r2SCAN gives TaVN2 in Pmm2 (on the lattice of TaNbN2) an electronic density of states near the Fermi level (within about 0.2 eV) of 0.072 states/eV per atom.
PBEsol predicts that monoclinic TaP4 (tantalum phosphide) in C2/c, no. 15 has a cell volume per atom of 16.9 Å^3/atom.
r2SCAN predicts that CaV2As2 in I4/mmm has a mass per unit volume of 5.26 g/cm³, an energy relative to competing phases of 82 meV atom⁻¹, a crystal binding energy relative to isolated atoms of 4.22 eV per atom and a N(E_F) of 0.54 per eV per atom.
PBE gives hexagonal Gd2NbB6 (gadolinium niobium boride) in P6/mmm, no. 191 a maximum magnetic moment on an individual atom of 6.91 μ_B, a saturation magnetisation μ_0M_s of 0.00 T, an unsigned degree of spin polarisation at E_F of 0.0 % and an energy of the lowest non-ferromagnetic order relative to the ferromagnetic state of -7 meV per magnetic atom.
PBEsol predicts that tetragonal CaMgCd intermetallic in P4/nmm, no. 129 (wavelength: 800, thickness: 10) has a minimum plasma frequency over polarization directions of 3.89 eV, a middle principal plasma frequency normalised by the highest of 1, a reflectivity R(λ = 800 nm) of 83 %, a plasmonic quality factor −ε_1/ε_2 at 800 nm of 1.61, a CIE L* of 88 and a redness (a*) of 1.
r2SCAN+rVV10 predicts that cubic Li2ZnIn intermetallic in F-43m, no. 216 has a spectral width of the transparent region above the lowest plasmon frequency of 0.21 eV, a spectral width of the hyperbolic region of 0.00 eV, a C* of 54, a CIE L* of 57, a redness (a*) of 48 and a b* value of -26.
r2SCAN gives wurtzite MnTe in P63mc a mass per unit volume of 4.81 g/cm³ and a crystal binding energy relative to isolated atoms of 3.33 eV per atom. As measured, MnTe (P63/mmc) has a cohesive energy of 585 kJ/mol (heats of formation). As measured, MnTe (hexagonal, P63/mmc) has a density of 6 g/cm³ (298 K).
PBEsol predicts that γ-TiAl in P4/mmm (-1.5% biaxial strain in the (001) plane) has a unit cell dimension a of 2.752 Å, a c-axis lattice parameter of 4.103 Å, a mass per unit volume of 3.999 g/cm³, an average nearest-neighbor distance of 2.752 Å, a shortest Al–neighbor distance in the first coordination shell of 2.752 Å and a longest Al–neighbour distance in the first coordination sphere of 2.828 Å. As measured, TiAl (tetragonal P4/mmm) has a = 2.831, c = 4.067 Å (phase in multiphase Ta-doped Ti-Al alloy, XRD Rietveld refinement). As measured, unstrained TiAl (γ, L1_0, P4/mmm) has a density of 3.837 g/cm³.
r2SCAN+U gives monoclinic MnZrV2O8 (manganese zirconium vanadium oxide) in P2, no. 3 a mass per unit volume of 4.98 g/cm³ and an energy relative to competing phases of 52 meV atom⁻¹.
PBE+D4 predicts that β-Li3N in P63/mmc (-3% uniaxial strain along [1-100]) has a strain energy of 3.262 meV atom⁻¹ and a longitudinal stress in uniaxial tension (+) or compression (−) of -4.274 GPa.
r2SCAN predicts that orthorhombic GdHfSn intermetallic in Pnma, no. 62 has a shear modulus of elasticity of 43 GPa and a Young modulus of 109 GPa.
HSE06@PBE gives Na2Te in Fm-3m (-3% uniaxial strain along [001], other dimensions held) a theoretical smallest valence-to-conduction band gap at the same k-point of 2.873 eV.
r2SCAN predicts that cotunnite-type lead bromide in Pnma, no. 62 has a magnetic moment per atom of 0.00 μ_B/atom.
PET-MAD-S 1.6 (machine-learned potential) predicts that hexagonal MoIr3 intermetallic in P-6m2, no. 187 has a cell volume per atom of 14.6 Å^3/atom. Experiment gives MoIr3 (P63/mmc) a volume of 14.29 Å³/atom (diffraction).
PBEsol predicts that rock-salt scandium arsenide in Fm-3m, no. 225 has a Hill-averaged Poisson ratio of 0.242, a polycrystalline P-wave velocity of 5.830 km/s, a transverse sound velocity v_t of the polycrystalline aggregate of 3.401 km/s and an elastic-constant Debye temperature T_D of 414.6 K.
PBEsol gives cubic Pd2AlSi (palladium aluminum silicide) in Fm-3m, no. 225 (wavelength: 633, thickness: 10) a minimum plasma frequency over polarization directions of 6.62 eV, a reflectivity R(λ = 633 nm) of 58 %, a plasmonic quality factor −ε_1/ε_2 at 633 nm of 0.36, a CIE L* of 79, a redness (a*) of 0.00 and a b* value of 5.
PBEsol gives orthorhombic MoFeNi2 intermetallic in Pmmm, no. 47 an electronic density of states near the Fermi level (within about 0.4 eV) of 0.986 states/eV per atom and a highest spin magnetic moment among all atomic sites of 2.253 μ_B.
r2SCAN+rVV10 gives rock-salt PbTe in Fm-3m (temperature: 300) a maximum directional lattice thermal conductivity at room temperature from the Boltzmann transport equation with r2SCAN of 1.77 W/mK, an isotope-pure κ_ph at room temperature, averaged over directions (BTE, r2SCAN) of 1.77 W/mK, a τ_4ph⁻¹/τ_tot⁻¹ for heat-carrying modes (r2SCAN-BTE, T = 300 K) of 20 %, a phonon mean free path at which the normalized cumulative κ_L reaches 0.5 (BTE with r2SCAN, T = 300 K) of 4.8 nm, an aa component of the lattice thermal conductivity tensor at room temperature (BTE with r2SCAN force constants) of 1.77 W/mK and a b-axis lattice thermal conductivity at room temperature from the Boltzmann transport equation with r2SCAN of 1.77 W/mK. Experimentally, it has a thermal conductivity of 2.3 W/(m K) (300 K, lattice part).
HSE06+D3 predicts that monoclinic RbSbO2 in P2_1/m, no. 11 has an E_f of -1.51 eV per atom.
r2SCAN gives the 4H polytype of SiC containing 10^17.3 Al dopant atoms/cm³ after growth at 1600 °C with anion share 1 a log₁₀ of the free-hole density n_h in cm⁻³ of 16.95 and a chemical-potential supersaturation of -1.67 eV.
LDA (VWN) predicts that B11 ZrAg in P4/nmm (+3.6% uniaxial strain along [110]) has a theoretical energy gap of 0.00 eV.
PBEsol predicts that 2H-copper aluminum oxide in P6_3/mmc, no. 194 (remark: without LO-TO splitting) has a highest-frequency Γ mode without LO–TO splitting of 839 1/cm. In the lab, CuAlO2 (delafossite, R-3m) shows a highest zone-centre phonon of 767 cm⁻¹ (powder, Raman spectroscopy).
HSEsol predicts that rhombohedral Li4AgI5 (lithium silver iodide) in R3m, no. 160 has a magnetic moment per atom of 0.00 μ_B/atom.
LDA predicts that a sheet of SnBiSbS4 (two layers, turned 180°, S over a deeper S) has a binding energy per unit area between the two layers of 0.287 J/m2.